1. TlNiSO4 [P21/m]: r2SCAN+U Ni spin moment magnitude (with SOC) 1.09 μB
2. TlSnGaF6 [P3]: HSE06 theoretical band gap 5.26 eV
3. epsilon-Au<sub>3</sub>In, -3% uniaxial strain along [001], other dimensions held: PBEsol minimum optical phonon frequency ω<sub>min</sub> at the Γ point (imaginary modes negative) 55.52 cm-1
4. Cu5Au6In [P2/m]: r2SCAN copper 3d density of states at the Fermi energy per eV per copper atom 0.10, gold 5d density of states at the Fermi energy per eV per gold atom 0.085, indium 5s density of states at the Fermi energy per eV per indium atom 0.12, indium 5p density of states at the Fermi energy per eV per indium atom 0.46
5. C14 TiCr<sub>2</sub>: optB88-vdW isotropic modulus of rigidity 65.0 GPa, effective isotropic Young modulus Y 176 GPa, isotropic transverse contraction ratio 0.354, C<sub>11</sub> 310 GPa, C<sub>12</sub> 147 GPa, C<sub>13</sub> 153 GPa
6. HfO<sub>2</sub>(001) (Pbca) on top of B(01-12) (R-3m): r2SCAN+rVV10 interface separation energy 2.63 J/m², minimum interfacial distance 1.41 angstrom, dipole potential step across the interface 0.09 eV
7. Pb3STeSe [C2/m, monoclinic]: r2SCANh theoretical minimum direct band gap 1.092 eV
8. CdAsI [Cmcm]: rev-vdW-DF2 density 5.10 g/cm3, E<sub>hull</sub> (compound itself excluded from the hull) 72 meV/atom, DOS at E<sub>F</sub> 0.19 per eV per atom
9. LuSc<sub>5</sub>Au<sub>6</sub>Sb<sub>8</sub> [I-4], temperature: 300: derived from AMSET without the carriers' screening of phonons (r2SCAN's bands fitted to HSE06's, with spin-orbit coupling), and from the phonons' Boltzmann equation (r2SCAN+rVV10) peak p-type ZT at 600 K with the lattice thermal conductivity scaled from 300 K 2.90
10. NaBa2CeSe4 [P2/m]: r2SCAN+rVV10 shifted to the HSE06 gap n(589 nm) at 42° from c 2.23, refractive index along the b axis at 589 nm 2.26, refractive index at 589 nm for light polarized at 23° to a 2.32
11. vanadium dioxide(R), +3.38% shear strain between [110] and [001]: MS-B86bl theoretical band gap 0.00 eV; vs lab value: unstrained VO2 (P21/c): band gap = 0.6 eV
12. Ba<sub>2</sub>NiBi<sub>5</sub> [I4mm]: r2SCAN+rVV10 reflectance (λ = 450 nm) 49 %, reflectance (λ = 550 nm) 57 %, reflectance (λ = 633 nm) 62 %, reflectance (λ = 650 nm) 62 %
13. Ca<sub>2</sub>NbMoO<sub>6</sub> [P2<sub>1</sub>/c]: r2SCAN+U average volume per atom 12.2 A^3/atom
14. magnesium cobalt hydride (Mg<sub>2</sub>CoH<sub>5</sub>) [P4/nmm], electrons: r2SCAN + SOC (remark: The undoped crystal's own electrons and holes change the coefficient by 10 μV/K or more up to 10¹⁹ per cm³ at 600 K and up to 10²⁰ at 900 K, and the second set's often at heavier doping and lower temperature too. Those values hang on the gap, and on giving electrons and holes the same relaxation time. r2SCAN usually makes a gap too narrow. HSE06 gives these bands a gap of 1.32 eV) maximum power factor per unit relaxation time (PF/τ) at 300 K 7.8 ×10¹⁰ W/(m K² s), maximum power factor per unit relaxation time (PF/τ) at 600 K 21 ×10¹⁰ W/(m K² s), maximum power factor per unit relaxation time (PF/τ) at 900 K 38 ×10¹⁰ W/(m K² s)
15. WMoS<sub>4</sub> [Amm2], Re<sub>W</sub>, in the growth that favours it most: r2SCAN+rVV10 with HSE06 band edges formation energy ΔE<sub>f</sub> with the Fermi level at the center of the bandgap 0.68 eV
16. amorphous Nb2O5, interstitial Na: HSE06 (remark: this method failed its lab check; a learned potential made the glass; the carrier often lies away from the defect) std. dev. of the +1/0 charge transition level (above VBM, over sites) 0.09 eV
17. LaMgIrZn<sub>2</sub> [Imm2]: r2SCAN elastic stiffness constant C<sub>11</sub> 111 GPa, elastic stiffness constant C<sub>12</sub> 63.0 GPa, elastic stiffness constant C<sub>13</sub> 58.9 GPa, elastic stiffness constant C<sub>22</sub> 110 GPa, elastic stiffness constant C<sub>23</sub> 53.3 GPa, elastic stiffness constant C<sub>33</sub> 106 GPa
18. gallium nitride (GaN) [R3m], at 7.5 GPa: vdW-DF-cx average volume per atom 11.2 A^3/atom; vs lab value: GaN (P63mc) at ambient pressure: volume = 11.52 Å³/atom (diffraction)
19. Hf<sub>3</sub>Al<sub>3</sub>C<sub>5</sub> [P6<sub>3</sub>/mmc], dilute O<sub>C</sub>: r2SCAN (remark: with a chemical potential of -0.57 eV for the replaced atom) solution enthalpy referenced to the pure solute element -3.68 eV
20. La<sub>2</sub>Ir<sub>5</sub>AlB<sub>2</sub> [P4/mbm]: r2SCAN n(La 5d) per atom summed over filled states 2.3, La 5d-band center vs. E<sub>F</sub> (occupied states) -4.05 eV, n(La 4f) per atom summed over filled states 0.3, La 4f-band center vs. E<sub>F</sub> (occupied states) -2.87 eV, n(Ir 5d) per atom summed over filled states 7.9, Ir 5d-band center vs. E<sub>F</sub> (occupied states) -3.37 eV
21. Ti<sub>2</sub>AlC [R-3m]: r2SCAN average QTAIM charge of Ti 1.45 e, average QTAIM charge of Al -0.85 e, average QTAIM charge of C -2.06 e
22. KBa<sub>3</sub>Ti<sub>4</sub>H<sub>4</sub>O<sub>8</sub> [P4/mmm]: SCAN density 5.12 g/cm3, DOS at E<sub>F</sub> 0.14 per eV per atom
23. Nb4CAs3 [P63/mmc], (11-22) surface: r2SCAN surface energy σ 2.19 J/m²
24. CdIn<sub>2</sub>CrCl<sub>6</sub> [I4/m]: r2SCAN+U+rVV10 DOS effective mass m<sub>d</sub>* of the conduction band 1.1 m_e, effective conduction band density of states (300 K) 2.9e+19 per cm³, energy separation to the next conduction band of the same spin 1.24 eV, energy separation to the opposite-spin conduction band minimum 1.05 eV, m<sub>h</sub> 1.5 m_e, DOS effective mass m*<sub>DOS</sub> (holes) 1.0 m_e
25. Zr<sub>3</sub>Mo on a HfO<sub>2</sub> substrate: r2SCAN (remark: a learned potential made the glass) metal work function after separation from the dielectric 3.43 eV, unrelaxed W<sub>sep</sub> 3.65 J/m²
26. Na<sub>2</sub>Li<sub>9</sub>MgGeV<sub>11</sub>O<sub>36</sub> [P1]: r2SCAN average volume per atom 12.6 A^3/atom
27. Sc3AsSe3 [I4132]: r2SCAN+rVV10 density 4.62 g/cm3, E<sub>hull</sub> (compound itself excluded from the hull) 8 meV/atom, E<sub>coh</sub> 5.26 eV per atom
28. Mg2InN [Cmcm]: HSE06 theoretical band gap in the presence of spin-orbit coupling 0.00 eV
29. Fe<sub>4</sub>Al<sub>2</sub>O<sub>9</sub> [P-3c1], (0001) surface: r2SCAN surface energy σ 1.28 J/m²
30. Zr<sub>7</sub>Nb<sub>2</sub>N<sub>9</sub> [Fm-3m]: r2SCAN average volume per atom 11.8 A^3/atom
31. Ag6BiAsO8 [R3]: r2SCAN D(E) averaged from about 0.4 eV below to about 0.4 eV above E<sub>F</sub> 0.415 states/eV per atom
32. Cd_Al or Cd_Ga at the Al<sub>0.5</sub>Ga<sub>0.5</sub>As/GaAs(001) interface, 1.56×10¹⁴ per cm²: HSE06 energy at the Ga site in bulk GaAs relative to the main interface site -0.01 eV, energy on the Ga site in the fourth atomic layer of GaAs relative to the main interface site 0.00 eV, ΔE vs. main interface site (Ga site, Al<sub>0.5</sub>Ga<sub>0.5</sub>As atomic layer 1) 0.01 eV, energy at the Ga site in bulk Al<sub>0.5</sub>Ga<sub>0.5</sub>As relative to the main interface site 0.04 eV